First-principles data

compound, space group, case, functional, remark, result, experiment
GdAgSe2, I41md, -, r2SCAN+rVV10, -, formation energy from the elements -1.37 eV atom⁻¹, -
SrCd2O3, P-3m1, -, HSE06, -, calculated smallest direct gap 2.221 eV, -
Na3AuTe2, R-3c, -, WC, -, softest optical mode frequency at q = 0 (negative if unstable) 41.36 cm-1, -
Cu3VTe3Se, R3m, "(10-11) surface, ending in half a plane of Cu over 2 Te, from the bulk band edges", HSE06, -, E_vac − E_VBM 4.45 eV, -
Cu6PtNi, I4mm, 1 + 1 superlattice, PBEsol, -, volume per atom 11.7 Å³/atom, -
Ag2US3, C2/m, -, r²SCAN, -, U spin moment magnitude (with SOC) 1.81 μ_B; net spin magnetisation including spin-orbit coupling 1.90 μB per formula unit, -
CuCr2PuO8, Cmmm, -, r2SCAN+U, -, density of states at the Fermi level 0.36 per eV per atom, -
CdRu2Y3, P4/mmm, on the lattice of Y3Ru2In, r²SCAN, -, phonon-limited in-plane resistivity ρab at 300 K 14.91 uOhm cm; 300 K lattice-scattering resistivity along c 16.78 uOhm cm; dimensionless electron–phonon coupling λel-ph 0.346; electron mean free path at 300 K 9.437 nm, -
C15H24CrN3, R3, -, r2SCAN+rVV10, -, magnetisation μ0M 0.095 T, -
CuPt-ordered In2AsP, -, "P monovacancy, in the growth that favours it most", r2SCAN+rVV10 with HSE06 band edges, -, formation energy (EF = Eg/2) 1.83 eV, -
film of orthorhombic ZrSi2(010) on orthorhombic CaZrO3(010), -, -, r2SCAN+rVV10, -, shortest distance across the interface 2.14 Å; dipole-induced potential shift at the interface 0.581 eV, -
InNi2Sc3, P4/mmm, -, r²SCAN, -, per-atom electron population of the occupied Sc(3d) states 1.9; occupied Sc 3d band center relative to the Fermi level -2.06 eV; per-atom electron population of the occupied Ni(3d) states 8.9; occupied Ni 3d band center relative to the Fermi level -2.10 eV; per-atom electron population of the occupied In(5s) states 1.2; occupied In 5s band center relative to the Fermi level -5.92 eV, -
Co2N, Cmmm, -, r²SCAN, "With all its spins parallel, the crystal lies 55 meV per spin above this order in r2SCAN, which is far less than in the model. So its spins don't follow the model, and none of these values can be relied on", antiferromagnetic ordering temperature 639 K; mean-field transition temperature TMF 789 K; asymptotic Curie temperature -404 K; spin-wave bandwidth 346 meV; maximum magnon velocity 93 km s⁻¹, -
Sn4Mg2La3, C2/m, -, r²SCAN, -, calculated band gap including spin-orbit coupling 0.00 eV, -
PtScAs, F-43m, -, r²SCAN, -, density of states at the Fermi level 0.003 per eV per atom, -
hafnium oxysulfide, P213, "O-on-S antisite, in the growth that favours it most", r2SCAN with HSE06 band edges, -, "defect formation energy ΔHD,q (q = 0, EF = EV) 1.52 eV", -
NaCo4Si2, P4/nmm, -, r²SCAN, -, formation energy from the elements -0.17 eV atom⁻¹, -
C13H10ClNO2, P-1, -, r2SCAN+rVV10 shifted to the HSE06 gap, -, static refractive index n(0) 1.86; high-frequency dielectric constant ε∞ 3.47; real refractive index (589 nm) 1.95; static electronic birefringence 0.457; birefringence (λ = 589 nm) 0.577; Abbe number Vd 10, -
AlIn2Li2Ge2As, Imm2, -, r2SCANh, -, magnetic moment per atom 0.00 μ_B/atom, -
Cu3Au, I4/mmm, -, PET-MAD-S 1.6 (machine-learned potential), -, volume per atom 13.1 Å³/atom, Cu3Au (Pm-3m): volume 13.08 Å³/atom (diffraction)
Au6Sr2Ba, P6/mmm, -, HSE06, -, calculated band-gap energy 0.00 eV, -
Ru5Zr2GeSi2, P4/mbm, -, r²SCAN, -, real part ε1 of the complex permittivity for 633 nm light 10; ε2 at 633 nm 23, -
WO2F, Pc, -, r2SCAN+U, -, magnetic moment per atom 0.00 μ_B/atom, -
Ba2RuIrO6, R-3m, -, r²SCAN, has imaginary modes, frequency of the most unstable phonon mode -62 cm-1, -
Sn2Be3P4Se, I-4m2, -, r²SCAN, -, formation energy from the elements -0.41 eV atom⁻¹, -
BiGeSbO6, P312, -, r²SCAN, -, Fröhlich α (electrons) 1.90; polaron binding energy E_pol (electron) 110 meV; electron polaron effective mass 0.63 m_e; valence-band Fröhlich constant 2.29; hole polaron binding energy 134 meV; polaron mass for holes 1.0 m_e, -
CuAl2S3I, Cm, -, PBEsol, -, formation energy from the elements -0.86 eV atom⁻¹, -
Ba11P10, Immm, -, r2SCAN+rVV10 shifted to the HSE06 gap, -, static refractive index n(0) 3.01; high-frequency dielectric constant ε∞ 9.07; real refractive index (589 nm) 3.74; static electronic birefringence 0.061; birefringence (λ = 589 nm) 0.093; absorption threshold for vertical transitions at α = 1 μm⁻¹ 1.48 eV, -
zinc sulfide, P3m1, -, r²SCAN, -, largest linear electro-optic coefficient 2.07 pm/V; largest EO figure of merit n³r 26.2 pm/V; largest n³r divided by the dielectric constant along the field 3.06 pm/V, -
Bi2NiO6, P42/mnm, "(0 0 1) face, 19.5 Å film", PBEsol, -, average nearest-neighbor distance ⟨dNN⟩ 1.972 Å; slab thickness between the outermost nuclei 17.79 Å; shortest nearest-neighbor distance 1.815 Å, -
Al2InCsBr8, R-3, -, r2SCAN+rVV10, -, cesium electric field gradient (Vzz) -3.27 ×10²¹ V/m²; quadrupole asymmetry parameter for cesium 0.00; size of the Cs NMR quadrupolar coupling CQ 0.271 MHz; highest Cs NQR frequency 0.058 MHz; indium electric field gradient (Vzz) -0.012 ×10²¹ V/m²; quadrupole asymmetry parameter for indium 0.00, -
Ag5BiS4, Pmmn, -, r²SCAN, -, elastic constant C44 10.8 GPa; elastic constant C55 14.7 GPa; elastic constant C66 9.2 GPa, -